Calculated properties

| compound | space group | case | functional | result | observed |
|---|---|---|---|---|---|
| BaLa2In2S7 | Pbam | electrons | HSE06 with spin–orbit coupling | highest power factor normalised by the relaxation time at 600 K 10 ×10¹⁰ W/(m K² s); highest power factor normalised by the relaxation time at 900 K 18 ×10¹⁰ W/(m K² s) | - |
| BaAu2Ga3 | P6/mmm | - | r2SCAN | minimum Au–Ga interatomic distance 2.76 Å; minimum Ba–Au interatomic distance 3.36 Å | - |
| CrN | Immm | - | r2SCAN | band-gap shift per unit pressure -4.6 meV/GPa; calculated hydrostatic deformation potential of the gap (dE_g/dlnV) 1.23 eV; calculated hydrostatic deformation potential of the lowest direct gap (dE/d ln V) 0.76 eV; normalized volume derivative of the magnetic moment, (V/M)(dM/dV) 0.50; bulk modulus 266 GPa | CrN (Pnma): bulk modulus 243 GPa (zero-pressure modulus from compression) |
| Sc3Ru2Fe | Cmmm | - | r2SCAN | net magnetic moment μ 0.35 μB/atom | - |
| Zr11Co4Cu9 | Cmmm | - | r2SCAN | μ0M 0.11 T; spin polarization ratio at the Fermi level 4 % | - |
| Mg3ZnO4 | C2/m | -0.75% biaxial strain in the (100) plane | r2SCAN | E_strained − E_unstrained 1.488 meV/atom; average of the two in-plane principal stresses (tension taken as positive) -3.170 GPa | - |
| HfGa3 on 3C-SiC(001) | - | - | r2SCAN | specific interface energy γi 2.17 J m-2 | - |
| CdGaAsS | R3m | - | r²SCAN with spin–orbit coupling | spin splitting of the valence band 0.00 meV; spin splitting of the conduction band 0.00 meV | - |